Compound, Space group, Case, observed, Functional, Remark, Result
ZrPd5Au6, Cmmm, -, -, r²SCAN, -, energy width ΔE of the hyperbolic window 0.00 eV; ⟨ε_2^inter⟩ (800–2500 nm) 45
Na6Be8O11 (10-1), "P-1, #2", "outermost layer Na, subsurface Na and O", -, r²SCAN, -, direction-averaged surface stress (tensile positive) -0.2 N/m
β-GeS2, P21/c, "Sm on Ge's site, site 4e at 0.17 0.69 0.78, in the growth that favours it most", -, r²SCAN+rVV10 with HSE06 band edges, -, formation energy with the Fermi level at midgap 2.13 eV
YAlTeO6 (11-24), "P-31c, #163", -, -, r²SCAN, -, specific surface energy 1.41 J/m^2
BaSnS3, "R-3c, #167", -, -, MS1, -, ΔE_f -1.11 eV/atom
diamond-cubic germanium, "Fd-3m, #227", Si_Ge-Si_Ge pair, -, HSE06, -, total magnetic moment in charge state 0 0 μ_B
A-site-ordered perovskite YCu3Fe4O12, -, -, -, r²SCAN with spin–orbit coupling, -, Fe orbital moment for magnetization along the a axis 0.014 μ_B
Ba4Pd2CuAuP4, "Imm2, #44", -, -, r²SCAN, -, calculated VBM–CBM gap 0.00 eV
rhombohedral zinc orthogermanate, -, -, band gap = 4.68 eV, r²SCAN, -, calculated VBM–CBM gap 2.73 eV
CaCu6Ge2, "P4/mmm, #123", -, -, LAK, -, calculated VBM–CBM gap 0.00 eV
Aurivillius-phase SrBi2Ta2O9, Cmc21, Sn on Bi's site, -, HSE06, -, transition level ε(+/-) measured from the VBM 2.42 eV; transition level ε(+/-) measured down from the CBM 1.35 eV
Ti2P2O9, P21/c, +0.8% uniaxial strain along [010], -, LDA, -, calculated VBM–CBM gap 3.01 eV
Hg3Zn2Se2Te3, "Cm, #8", "neutral Hg_Zn (next to 2 Se and 2 Te), 30-atom cell, from the pure elements", -, HSE06, doubtful: it includes the strain energy of another functional's geometry, formation enthalpy 0.83 eV
ZrNi2Si2 in contact with CdS(000-1), -, -, -, r²SCAN with HSE06 band edges, this method failed its lab check, Schottky barrier to the conduction band 0.34 eV; Schottky barrier to the valence band 1.82 eV
Ti3VMo4Pd4, Pmm2, -, -, HSE06, doubtful: it includes the strain energy of another functional's geometry, total energy with respect to the I4mm-ordered phase -0.654 meV atom⁻¹
KNaO, P4/nmm, -, -, r²SCAN shifted to the HSE06 gap, -, index of refraction at 589 nm for light polarized perpendicular to the c-axis 1.70; index of refraction for c-polarized light (589 nm) 1.73
SrLa2O4, Fd-3m, at 300 K, -, r²SCAN, -, 50% thermal conductivity accumulation frequency 41 1/cm; 90% thermal conductivity accumulation frequency 105 1/cm
SnAsTe3, P21/m, -, -, rev-vdW-DF2, -, calculated VBM–CBM gap 0.00 eV
V2PdCu, "P4/mmm, #123", "neutral Pd_V, 32-atom cell", -, HSE06, -, density of states N(E) averaged over approximately E_F ± 0.4 eV 0.621 states/eV per atom
Na2PdO3, "C2/m, #12", -, -, r²SCAN, -, atomic volume 11.0 Å³/atom
tetragonal TlS, I4/mcm, -, volume = 25.76 Å³/atom (diffraction), r²SCANh, -, atomic volume 26.7 Å³/atom
LiSr2Pt2Al, "Ibam, #72", -, -, r²SCAN, -, Sr 4d partial density of states at the Fermi level per eV per Sr atom 0.31; Pt 5d partial density of states at the Fermi level per eV per Pt atom 0.12; Al 3p partial density of states at the Fermi level per eV per Al atom 0.47
KBrCl, "C2/m, #12", -, -, r²SCAN+rVV10, -, shortest Br–Br distance 2.40 Å; nearest-neighbour Br–Cl distance 2.88 Å; nearest-neighbour K–Cl distance 3.08 Å
CaIr2Ge2, I4/mmm, "(101) surface, ending in half a plane of Ca over Ir", -, r²SCAN, -, "Ca surface-atom displacement along the outward normal, referenced to the slab center -0.22 Å"